Simulation summary

With DFT-LDA, we obtain for the (101̄0) hexagonal RhAl₆Ge₂ surface (P6̄2m) (17.5 Å slab) a D(E) averaged from about 0.2 eV below to about 0.2 eV above EF of 0.270 states/eV per atom.

Calculations on avogadrite (KBF4) (Pnma) with r²SCAN yield an atomic volume of 13.4 Å^3/atom. Experimentally, it has a volume of 13.90 Å³/atom (diffraction).

Calculations on Ba2CaSnSe4 (P2/m) with r2SCAN+rVV10 yield a Pugh's ratio B/G of 1.82, a longitudinal speed of sound of 4.02 km s⁻¹, a transverse sound velocity of 2.26 km s⁻¹, a Debye-averaged speed of sound of 2.52 km s⁻¹, a Debye temperature of 238 K and a κ_min of 0.48 W m⁻¹ K⁻¹.

Calculations on rhombohedral ScCo₂TaO₆ (R3) with r²SCAN yield a heat of formation of -2.43 eV atom⁻¹.

Calculations on the (001) monoclinic Sc₂NO surface (C2/c) (11.1 Å slab) with HSE yield a D(E) averaged from about 0.2 eV below to about 0.2 eV above EF of 0.271 states/eV per atom.

Calculations on AgAuTeS3 (P21/m) with r²SCAN yield a Pugh's ratio B/G of 2.09, a longitudinal speed of sound of 2.97 km s⁻¹, a transverse sound velocity of 1.61 km s⁻¹, a Debye-averaged speed of sound of 1.79 km s⁻¹, a Debye temperature of 187 K and a κ_min of 0.42 W m⁻¹ K⁻¹.

Calculations on orthorhombic HfFeH₃ (Cmcm) with HSE yield a calculated energy gap of 0.91 eV.

With r²SCAN, we obtain for trigonal CaLaNi₂As₂ (P3̄m1) a calculated energy gap of 0.00 eV.

Calculations on triclinic C₂₈H₂₄N₈O₁₀Zn (P1̄) with r2SCAN+rVV10 shifted to the HSE06 gap yield a direct absorption onset at α = 1 μm⁻¹ of 2.97 eV, a calculated E_onset − Eg of 0.03 eV, a direct absorption onset at α = 10 μm⁻¹ of 3.76 eV, an absorption coefficient at 589 nm from direct transitions of 0.00 per μm and a photovoltaic efficiency limit of a 0.5 μm film from direct optical transitions of 3.0 %.

Calculations on RbKPbO3 (C2/c) with r²SCAN yield a mean Bader atomic volume of rubidium of 27.5 Å^3, a mean Bader atomic volume of potassium of 19.5 Å^3, a mean Bader atomic volume of lead of 17.5 Å^3 and a mean Bader atomic volume of oxygen of 18.0 Å^3.

With HSE, we obtain for monoclinic Fe(SCN)₂ (C2/m) an optical permittivity ε_opt of 4.02, an optical index n of 2.00, a birefringence Δn of 0.649, a reflectance R (hν < Eg) of 0.112 and an electronic contribution to the polarizability of 13.8 Å³ per formula unit.

With r2SCAN+rVV10, we obtain for monoclinic RbKCuCl₄ (P2₁/m) an electron effective mass of 10.00 m_0.

Calculations on tetragonal CuIn₂Ga₈ (P4/mmm) with r²SCAN yield a L* (CIELAB colour) of 93, a CIELAB red-green coordinate a* of 2, a b* of -1 and a C* value in CIELAB color space of 2.

Calculations on orthorhombic AgCu₄F₇ (Imm2) with r²SCAN yield an electron effective mass of 8.80 m_0.

With r2SCAN+rVV10, we obtain for triclinic C₁₈H₁₁BrCl₂N₂O (P1̄) an energy separation between the two highest valence bands of 0.22 eV.

With GGA-PBEsol, we obtain for trigonal Sr₃Mg₂Ag₂Bi₄ (P3̄m1) a bulk elastic modulus of 40 GPa.

With r²SCAN, we obtain for monoclinic FePt₇Cu₄ (C2/m) a ρλ along the worst axis of 20.8 ×10⁻¹⁶ Ω m² and a spin polarisation of the current of 37 %.

Calculations on rhombohedral MgCdZnS₃ (R3m) with PET-OMAD-S (machine-learned potential) yield a heat of formation of -0.94 eV atom⁻¹.

Calculations on orthorhombic KMgPO₄·H₂O (Pmn2₁) with r²SCAN (remark: has imaginary modes) yield a wavenumber of the most imaginary phonon mode of -152 cm^-1, a highest lattice vibrational frequency of 3601 cm^-1 and a highest Γ-point LO phonon wavenumber of 3601 cm^-1.

With r2SCAN+U, we obtain for tetragonal MnInWO₆ (P4₂nm) a per-atom electron population of the occupied W(5d) states of 2.9, a mean energy of the filled tungsten 5d states measured from the valence band edge of -5.46 eV, a per-atom electron population of the occupied O(2p) states of 4.9 and a mean energy of the filled oxygen 2p states measured from the valence band edge of -3.73 eV.

With PBEsol with ACBN0's U's, we obtain for rhombohedral Y₃MoO₆ (R3̄) an average ACBN0 Hubbard U on the p orbitals of the most electronegative anion of 8.2 eV.

With r²SCAN, we obtain for tetragonal LaAuSb₂ (P4/nmm) an electrical resistivity along the a axis at 300 K of 25 μΩ-cm and a c-axis resistivity at 300 K of 250 μΩ-cm.

Calculations on NbPd4 (I4/m) (-1.5% biaxial strain in the (001) plane) with GGA-PBEsol yield a wavenumber of the lowest-lying optical phonon at the Brillouin zone centre (negative if imaginary) of 141.9 cm^-1.

Calculations on a carbon–copper defect pair (C(Si)–Cuᵢ) in alpha-quartz SiO₂ with HSE (remark: C_Si–Cu_i(-3) can rearrange into a lower defect; the host may rearrange around C_Si–Cu_i(-3); some electrons of C_Si–Cu_i(-3) may be the host's own; C_Si–Cu_i(-3) may not be converged; C_Si–Cu_i can rearrange into a lower defect; some electrons of C_Si(-2) may be the host's own; the host may rearrange around C_Si(-2); the host may rearrange around Cu_i(-1)) yield an association energy for C(Si)⁻² + Cuᵢ⁻¹ -> (C(Si)-Cuᵢ)⁻³ (energy cost of separating the pair) of 1.81 eV.